DFT results

compound & space group & experiment & theory & bulk modulus [GPa] \\
\hline
Mg$_4$GeSe$_5$ & I4/m & - & HISS & 68 \\
PtTe & R-3m & - & r2SCAN+rVV10 & 53 \\
BiZnNi & F$\bar{4}$3m & - & DFT-r2SCAN & 94 \\
PbCl$_2$ & Fm$\bar{3}$m & PbCl2 (Pnma): bulk modulus 34 GPa & r2SCAN+rVV10 & 45 \\
VGdO$_4$ & I4$_1$/amd & bulk modulus 114.6 GPa (powder, ultrasonic measurements) & optB86b-vdW & 129 \\
GaNi$_4$La & Cmmm & - & DFT-r2SCAN & 139 \\
Ti3O4 & I4/mmm & - & DFT-r2SCAN & 233 \\
Sr2AlO3 & Immm & - & DFT-r2SCAN & 107 \\
TcMnO$_3$ & Pnma & - & r2SCAN+U & 203 \\
TiAgF$_6$ & P$\bar{1}$ & - & DFT-r2SCAN & 20 \\
NbPdS2 & P63/mmc & - & DFT-r2SCAN & 114 \\